- RbBiF6 (R-3, hexagonal axes, Z = 3, powder): unit cell volume (experimental) 406.2 Å³
- HfGaNi2 (Fm-3m, Z = 4, diffraction): unit cell volume (experimental) 220.9 Å³
- ZnTe (F-43m, Z = 4, bulk): unit cell volume (experimental) 227 Å³
- ScRuSi (hexagonal Fe2P-type (ZrNiAl-type), P-62m, Z = 3, 300 K, powder XRD): unit cell volume (experimental) 138.3 Å³
- MgNi2 (C36, P63/mmc, Z = 8): unit cell volume (experimental) 320.7 Å³
- Ga3PO7 (R3m, hexagonal axes, 33 atoms per cell, 293 K, diffraction): unit cell volume (experimental) 364.9 Å³
- CsO2 (I4/mmm, 6 atoms per cell, 293 K, diffraction): unit cell volume (experimental) 147.3 Å³
- SnSe2 (P-3m1, 3 atoms per cell, diffraction): unit cell volume (experimental) 77.18 Å³